Calculated properties

Crystal	Space group	Functional	Remark	Result	experimental value
Zn5Te4S	Imm2	r2SCAN meta-GGA	-	B_0 53 GPa	-
Rb2SrCdAs2	P-4m2	MN15-L	doubtful	directional harmonic mean hole mass ⟨1/m_h*⟩⁻¹ 0.903 m_e	-
Ga₂Co₂Ge	P3̄m1	SevenNet-0 (machine-learned potential)	-	Hill shear modulus 36.67 GPa; aggregate Young's modulus Y (VRH) 100.9 GPa; C11 181.7 GPa; C12 117.0 GPa; C13 101.8 GPa; C33 221.5 GPa	-
RuYO₃	Pnma	r2SCAN meta-GGA	-	largest local spin moment inside an integration sphere 0.58 μB; average spin splitting in the highest 1 eV of occupied states 0.016 eV; average spin splitting in the lowest 1 eV of unoccupied states 0.006 eV; stabilization energy of the best altermagnetic state over the best competing magnetic state 3.1 meV per magnetic atom	ordered moment 0.33 μB (for Ru, 1.7 K, neutron powder diffraction)
Rh₂Ca₃	R3̄	r2SCAN meta-GGA	-	electric field gradient (EFG) V_zz at rhodium nuclei -1.83 ×10²¹ V/m²; Rh quadrupolar asymmetry parameter η_Q 0.95	-
Cu6TiGeS8	F-43m	r2SCAN meta-GGA	-	B_0 86 GPa	-
Co₂Zr₅	C2/c	r2SCAN meta-GGA	-	R at λ = 450 nm 54 %; R at λ = 550 nm 56 %; R at λ = 633 nm 57 %; R at λ = 650 nm 57 %	-
BiCdSrK₂Sb	Pmc2₁	r2SCAN+rVV10	-	size of the Sb NMR quadrupolar coupling C_Q 264 MHz; highest nuclear quadrupole resonance frequency of antimony 70.9 MHz	-
HfRhBa₂O₆	Fm3̄m	r2SCAN meta-GGA	-	N_5d(E_F) of Ba in states/(eV·Ba atom) 0.059; N_4d(E_F) of Rh in states/(eV·Rh atom) 2.13; N_5d(E_F) of Hf in states/(eV·Hf atom) 0.030; N_2p(E_F) of O in states/(eV·O atom) 0.29	-
ZnO (112̄0) with a TaN (112̄0) (P6̄m2) overlayer	-	r2SCAN+rVV10	this method failed a lab check: work of separation	work of separation per unit area 2.71 J/m^2	-
C12H14Cl2N6O4	P-1	r2SCAN+rVV10 shifted to the HSE06 gap	-	refractive index n (λ → ∞) 1.73; high-frequency dielectric constant 2.99; n(589 nm) 1.77; birefringence in the long-wavelength limit 0.260; birefringence (λ = 589 nm) 0.291; reciprocal dispersive power 24	-
Co₃V₄Zr₂N₃	C2/c	r2SCAN meta-GGA	-	average volume per atom 11.7 Å³/atom	-
IrMnZnO₆	P3̄1c	r2SCAN+U	-	vibrational free energy at 50 K 73 meV/atom; vibrational free energy at 100 K 72 meV/atom; vibrational free energy at 200 K 64 meV/atom; vibrational free energy at 298 K 50 meV/atom; vibrational free energy at 600 K -29 meV/atom; vibrational free energy at 1000 K -187 meV/atom	-
HfV4Mo	F-43m	r2SCAN meta-GGA	-	average atomic basin volume of hafnium from Bader analysis 14.6 Å³; average atomic basin volume of vanadium from Bader analysis 13.7 Å³; average atomic basin volume of molybdenum from Bader analysis 20.9 Å³	-
Ca5(PO4)3F	P63/m	r2SCAN+D4	-	a 9.331 Å; c 6.851 Å	a = 9.36, c = 6.88 Å (apatite, X-ray diffraction)
ZnRhFeTa	F4̄3m	r2SCAN + SOC	-	m_L(Fe) with spins along the c direction 0.055 μB	-